1. α-PbO2-type tin dioxide (Pbcn), +1.2% strain applied along the [001] axis: r2SCAN volume 12 Å³ per atom [measured: unstrained SnO2 (P42/mnm): volume = 11.92 Å³/atom (diffraction)]
2. HfSnPt2S8 (P2/m), on the lattice of TiSnPt2S8: r2SCAN+rVV10 density of states N(E) averaged over approximately EF ± 0.4 eV 0.169 states/eV per atom, isotropic shear modulus μ (Hill approximation) 31.22 GPa, Hill-averaged Young's modulus 78.54 GPa, isotropic Poisson ratio (VRH) 0.258
3. L12 Ni3Si(111) on a hexagonal MoTe2(0001) substrate: r2SCAN+rVV10 shortest nearest-neighbour distance across the interface 2.53 Å, interface dipole 1.04 eV
4. anapaite (Ca2Fe(PO4)2·4H2O): HSE06 electronic dielectric constant 2.61, RI 1.62, birefringence Δn 0.041, R (below Eg) 0.056, electronic dipole polarizability 19.5 Å³ per formula unit [measured: refractive index = 1.613 (anapaite, at 589 nm, single listed index)]
5. ZrNb4Ru5 (P4/mmm): r2SCAN interband part of Im ε(ω) at a photon energy of 3 eV 28, interband part of Im ε(ω) at a photon energy of 5 eV 18
6. CaLa2BiO6 (R3): r2SCAN convex hull distance ΔE_hull 97 meV per atom, atomization energy per atom 5.72 eV per atom, density ρ 6.46 g/cc, SOC-corrected formation energy -2.745 eV per atom
7. Ag2ZnSnTe3S (Cm): HSE06 + spin-orbit coupling S_undoped(300 K) with DOS scattering -623 μV K⁻¹, S_undoped(600 K) with DOS scattering -326 μV K⁻¹, S_undoped(900 K) with DOS scattering -215 μV K⁻¹
8. In2AsP (111) (P-4m2): r2SCAN+rVV10 E_surf 0.9 J/m^2
9. double perovskite Ba2NiMoO6: r2SCAN+U electron effective mass 2.20 mₑ
10. Cu3In (P63/mmc): PBEsol volume 14 Å³ per atom
11. Ti2AlAg (P4/mmm): HSE06 (remark: doubtful: a missing or small moment may come from starting with too little spin, or none) frequency of the lowest Γ-point optical mode (negative values denote imaginary frequencies) 162.2 1/cm
12. Mg2YLuAu4Zn4 (P2/m), m/n superlattice, m = 1, n = 1: r2SCAN volume 19 Å³ per atom
13. Zn4B6O12S (100) (I-43m), outermost layer a half-occupied layer of B, subsurface 2 Zn, from the bulk band edges: r2SCAN E_vac − E_CBM 2.7 eV
14. BaTi2As2O (001) (P4/mmm), outermost layer a half-occupied layer of Ba, subsurface As: r2SCAN scalar surface stress ½ Tr f (positive if tensile) -0.3 N/m
15. Y3ScZn8 (R3m): r2SCAN ⟨q_Bader⟩(Y) 1.46 e, ⟨q_Bader⟩(Sc) 1.40 e, ⟨q_Bader⟩(Zn) -0.72 e
16. Cs3Cu2I (P4/mmm): LDA C44 4.32 GPa, isotropic Poisson ratio (VRH) 0.297, aggregate compressional wave velocity VP 2.352 km s⁻¹, S-wave velocity of the polycrystalline material 1.263 km s⁻¹, ΘD (elastic) 126.8 K
17. molybdenum disulfide (MoS2) (P-6m2), holes: HSE06 + spin-orbit coupling maximum PF/τ at room temperature with a Seebeck coefficient of at least 100 μV/K in magnitude 4.2 ×10¹⁰ W/(m K² s), maximum PF/τ at 600 K with a Seebeck coefficient of at least 100 μV/K in magnitude 16 ×10¹⁰ W/(m K² s)
18. Cu2CrTe4 (I-42m): r2SCAN + spin-orbit coupling Cu orbital moment for magnetization along the c axis 0.004 μ_B, Cr orbital moment for magnetization along the c axis -0.012 μ_B, orbital moment per Cr atom (M ∥ a) -0.030 μ_B
19. NaBeAsO4 (I-4): r2SCAN electron effective mass 0.54 mₑ
20. InGa3Se4 (P63mc): r2SCAN and r2SCAN+rVV10 static εr 9
21. Sc3PuS4 (R-3m): r2SCAN mean energy of the filled sulfur 3p states measured from the Fermi level -5.41 eV
22. hafnium (Hf) (P6/mmm): r2SCAN absorption cross section per particle volume (C_abs/V) for a small sphere immersed in water, 400 to 700 nm 12 μm²/μm³, absorption cross section per particle volume (C_abs/V) for a small sphere immersed in water, 700 to 1350 nm 5.1 μm²/μm³
23. La2CoAlO6 (R-3): HSE06 calculated smallest direct gap 4.006 eV
24. CuHg2GaTe4 (I-42m): r2SCAN+rVV10 electric field gradient (EFG) Vzz at copper nuclei 1.23 ×10²¹ V/m², asymmetry parameter η of the Cu EFG tensor 0.00, size of the Cu NMR quadrupolar coupling CQ 6.53 MHz, highest-frequency Cu NQR line 3.27 MHz, electric field gradient (EFG) Vzz at gallium nuclei 1.29 ×10²¹ V/m², asymmetry parameter η of the Ga EFG tensor 0.00
25. Ta7MnC8 (Fm-3m), j: 1.05, double counting: fixed, bands: r2scan, kelvin: 600: r2SCAN+DMFT at 600 K with J = 1.05 eV and a fixed double counting magnetic-ion share of the DMFT DOS at the gap edge where that share is smaller (0 if gapless or if a wide band sets the gap) 0.00 %
26. ε-Fe2N (P-31m): r2SCAN bulk modulus B 171 GPa [measured: Fe2N (ζ, Pbcn): bulk modulus = 162 GPa]
27. Mg2Pd2Al (Immm): r2SCAN ⟨q_Bader⟩(Mg) 1.57 e, ⟨q_Bader⟩(Pd) -2.28 e, ⟨q_Bader⟩(Al) 1.43 e
28. CdCl2-type nickel chloride (R-3m): r2SCAN+U+rVV10 average on-site force constant of Ni 128 N/m, average on-site force constant of Cl 97 N/m
29. TbIrSi3 (I4mm): HSE06 Seebeck coefficient at zero doping and T = 300 K 3 μV K⁻¹, Seebeck coefficient at zero doping and T = 600 K 5 μV K⁻¹, Seebeck coefficient at zero doping and T = 900 K 5 μV K⁻¹
30. TlUOBr4 (C2/m): r2SCAN+rVV10 number of electrons in occupied 5f states per U atom 2.7, occupied U 5f band center relative to the valence band maximum -1.35 eV, number of electrons in occupied 2p states per O atom 4.4, occupied O 2p band center relative to the valence band maximum -3.85 eV, number of electrons in occupied 4p states per Br atom 5.2, occupied Br 4p band center relative to the valence band maximum -1.76 eV
31. Ti2Rh5ZnB2 (P4/mbm): r2SCAN ⟨q_Bader⟩(Ti) 1.54 e, ⟨q_Bader⟩(Rh) -0.66 e, ⟨q_Bader⟩(Zn) 0.32 e, ⟨q_Bader⟩(B) -0.05 e
32. hexagonal plutonium trihydride (P63/mmc): r2SCAN single-crystal elastic constant C11 189 GPa, single-crystal elastic constant C12 51.0 GPa, single-crystal elastic constant C13 8.6 GPa, single-crystal elastic constant C33 174 GPa, single-crystal elastic constant C44 34.7 GPa